First-principles data

SrCuIrO5 (space group C2/c) / r²SCAN+U / maximum integrated spin magnetization within an atomic sphere 1.01 μB / energy difference E_non-AM − EAM between the most stable non-altermagnetic and altermagnetic orders -29 meV per magnetic atom
Zr₂V₃Fe (space group P6₃/mmc, #194) / r2SCAN / maximum integrated spin magnetization within an atomic sphere 2.05 μB / energy difference E_non-AM − EAM between the most stable non-altermagnetic and altermagnetic orders -25 meV per magnetic atom
MnP₂O₇ (space group P2₁/c, #14) / r²SCAN+U / maximum integrated spin magnetization within an atomic sphere 2.55 μB / energy difference E_non-AM − EAM between the most stable non-altermagnetic and altermagnetic orders -3.5 meV per magnetic atom
Ca₂CoSi (space group R3m, #160) / r²SCAN+rVV10 / maximum integrated spin magnetization within an atomic sphere 0.78 μB
Sr₂Fe₂OS₂F₂ (space group I4/mmm, #139) / r2SCAN / maximum integrated spin magnetization within an atomic sphere 3.21 μB / energy difference E_non-AM − EAM between the most stable non-altermagnetic and altermagnetic orders -51 meV per magnetic atom [experimental value: ordered moment = 3.3 μB (for Fe, give or take 0.1, taking the structure to be a non-collinear two-k one, at 12 to 20 K, by neutron diffraction, on a powder)]
Ca₂MnNbO₆ (space group P2₁/m, #11) / r²SCAN+U / maximum integrated spin magnetization within an atomic sphere 3.38 μB / energy difference E_non-AM − EAM between the most stable non-altermagnetic and altermagnetic orders -17 meV per magnetic atom
KFe(CO3)(PO4) (space group P21) / r²SCAN+U / maximum integrated spin magnetization within an atomic sphere 3.82 μB / energy difference E_non-AM − EAM between the most stable non-altermagnetic and altermagnetic orders -8.4 meV per magnetic atom
ZrTiMn4 (space group C2/m) / r2SCAN / maximum integrated spin magnetization within an atomic sphere 3.31 μB
Cs₂MnAlTe₄ (space group Fddd, #70) / r²SCAN+rVV10 / maximum integrated spin magnetization within an atomic sphere 3.96 μB
Y₄RhGa (space group C2/c, #15) / r2SCAN / maximum integrated spin magnetization within an atomic sphere 0.08 μB
chromium gallium carbide (space group R3m, #160) / r2SCAN / maximum integrated spin magnetization within an atomic sphere 1.64 μB
Mn₂Au₈Zn (space group C2/m, #12) / r2SCAN / maximum integrated spin magnetization within an atomic sphere 4.25 μB
Sr3AgFe2O8 (space group Pmm2) / r²SCAN+U / maximum integrated spin magnetization within an atomic sphere 3.56 μB / mean spin splitting ⟨ΔEs⟩ of the filled bands (topmost 1 eV) 0.009 eV / average spin splitting in the lowest 1 eV of unoccupied states 0.005 eV / energy difference E_non-AM − EAM between the most stable non-altermagnetic and altermagnetic orders 19 meV per magnetic atom
copper chromium diselenide (space group R3m, #160) / r2SCAN / maximum integrated spin magnetization within an atomic sphere 2.95 μB
Y₅Fe₂ (space group C2/c, #15) / r2SCAN / maximum integrated spin magnetization within an atomic sphere 2.46 μB / energy difference E_non-AM − EAM between the most stable non-altermagnetic and altermagnetic orders -17 meV per magnetic atom
Sr₂TaMoO₆ (space group P2₁/c, #14) / r²SCAN+U / maximum integrated spin magnetization within an atomic sphere 1.68 μB / mean spin splitting ⟨ΔEs⟩ of the filled bands (topmost 1 eV) 0.009 eV / average spin splitting in the lowest 1 eV of unoccupied states 0.017 eV / energy difference E_non-AM − EAM between the most stable non-altermagnetic and altermagnetic orders 0.4 meV per magnetic atom
Y₂NpO₆ (space group Immm, #71) / r²SCAN+U / maximum integrated spin magnetization within an atomic sphere 1.12 μB
VMn₂Ru₃ (space group P4/mmm, #123) / r2SCAN / maximum integrated spin magnetization within an atomic sphere 3.56 μB
Ag₆OsF₁₂ (space group R3̄, #148) / r2SCAN / maximum integrated spin magnetization within an atomic sphere 1.34 μB
CrNi3Ir (space group P21/m) / r2SCAN / maximum integrated spin magnetization within an atomic sphere 2.55 μB
WCo2Ir (space group Ama2) / r2SCAN / maximum integrated spin magnetization within an atomic sphere 1.36 μB / energy difference E_non-AM − EAM between the most stable non-altermagnetic and altermagnetic orders -58 meV per magnetic atom
LaMnN₂ (space group P1, #1) / r2SCAN / maximum integrated spin magnetization within an atomic sphere 3.10 μB
InMoO₄ (space group C2/c, #15) / r²SCAN+U / maximum integrated spin magnetization within an atomic sphere 0.50 μB
Ca₄MnN₄ (space group P1̄, #2) / r2SCAN / maximum integrated spin magnetization within an atomic sphere 2.23 μB
La₂MnInSe₅ (space group Cmc2₁, #36) / r²SCAN+rVV10 / maximum integrated spin magnetization within an atomic sphere 4.12 μB / energy difference E_non-AM − EAM between the most stable non-altermagnetic and altermagnetic orders -1.2 meV per magnetic atom
Sc₂HfFe (space group Pnma, #62) / r2SCAN / maximum integrated spin magnetization within an atomic sphere 1.59 μB / energy difference E_non-AM − EAM between the most stable non-altermagnetic and altermagnetic orders -24 meV per magnetic atom
KMnNpCl₆ (space group P3̄1c, #163) / r²SCAN+U / maximum integrated spin magnetization within an atomic sphere 4.51 μB
MgCrP₂O₇ (space group P1̄, #2) / r²SCAN+U / maximum integrated spin magnetization within an atomic sphere 3.05 μB
Na₃CoO₂ (space group P4₂/mnm, #136) / r2SCAN / maximum integrated spin magnetization within an atomic sphere 1.68 μB / energy difference E_non-AM − EAM between the most stable non-altermagnetic and altermagnetic orders -36 meV per magnetic atom
Sr₂ScUS₆ (space group P2₁/c, #14) / r2SCAN / maximum integrated spin magnetization within an atomic sphere 1.17 μB / energy difference E_non-AM − EAM between the most stable non-altermagnetic and altermagnetic orders -0.8 meV per magnetic atom
CaRh (space group Cmcm, #63) / r2SCAN / maximum integrated spin magnetization within an atomic sphere 0.29 μB
CsCeNb₂O₇ (space group P4/mmm, #123) / r²SCAN+U / maximum integrated spin magnetization within an atomic sphere 0.95 μB